Calculated properties

Compound  Space group  Case  measured  Theory  Remark  Result
tetragonal Bi3 Li4 Sb1 Sr4  #107  +1.5% uniaxial strain along [100]  -  BLYP+D3(BJ)  -  hole effective mass (harmonic mean over directions) 0.203 m_0
triclinic Cs3 Mo6 O38 P10  #2  -  volume = 14.70 Å³/atom (diffraction)  r2SCAN+U  -  cell volume per atom 14.9 Å³/atom
Zn4SSe2Te  R3m  -  -  DFT (PBEsol)  -  E$_{f}$ -0.37 eV atom⁻¹
monoclinic Co1 Na1 Nb1 Se3  #11  -  -  r2SCAN meta-GGA  -  splitting between the top valence band and the next same-spin band 0.15 eV
(10$\bar{1}$0)-oriented hexagonal Mn2 Ta1 surface  #194  slab: large  -  RPBE  -  RPBE E$_{ad}$(CH$_{3}$) 0.01 eV
D03 triiron silicide  -  -  shear modulus = 88 GPa (experimental value quoted from Rausch and Kayser), Young's modulus = 203.07 GPa  r2SCAN meta-GGA  -  elastic shear modulus 49 GPa; elastic modulus (E) 136 GPa
monoclinic Br4 V1 Zn1  #12  -  -  rVV10  not the ground state  frequency of the lowest Γ-point optical mode (negative values denote imaginary frequencies) 68.55 cm^-1
(11$\bar{2}$0)-oriented rhombohedral Al3 Cu1 Ir2 Ru2 surface  #166  6.3 Å film  -  DFT (PBEsol)  -  work function Φ 4.94 eV